Simulation summary

[PBEsol] Cd3Pb (Pm-3m, cubic): K_0 = 53 GPa
[r2SCAN] YbMgSn (P-62m): K_0 = 49 GPa
[PBE] zinc-blende CdS (F-43m): K_0 = 53 GPa [observed: CdS (P63mc): bulk modulus = 59 GPa]
[PET-OMAD-S (machine-learned potential)] alpha-WB (I41/amd): K_0 = 313 GPa [observed: bulk modulus = 381 GPa (powder, radial X-ray diffraction in a diamond anvil cell to 36 GPa)]
[r²SCAN+rVV10] BeB2O4 (Iba2): K_0 = 51 GPa
[r2SCAN] CeOs5B3 (Pm): K_0 = 273 GPa
[r2SCAN] Mo4Ni3Al5B4 (Pmmm, orthorhombic): K_0 = 216 GPa
[PBEsol] C15 Laves phase BaPd2: K_0 = 90 GPa
[PBE] cubic diamond (C), external pressure of 6 GPa: K_0 = 455 GPa [observed: C (diamond, Fd-3m) at ambient pressure: bulk modulus = 442 GPa]
[PBEsol] B4AsN3 (P-43m): K_0 = 268 GPa
[PBEsol] TiMoN (I-4m2, tetragonal): K_0 = 238 GPa
[PBEsol] quartz (SiO2) (P3_221, trigonal): K_0 = 32 GPa [observed: bulk modulus = 37.1 GPa (alpha-quartz, single crystal, ultrasonic)]
[PET-OMAD-S (machine-learned potential)] GaAl3B2N6 (Cm, monoclinic): K_0 = 169 GPa
[PET-OMAD-S (machine-learned potential)] Heusler ScCu2Ga: K_0 = 109 GPa
[PBEsol] RuCu2Al3 (P4/mmm, tetragonal): K_0 = 155 GPa
[r²SCAN+rVV10] Li3Be2I7 (C2, monoclinic): K_0 = 16 GPa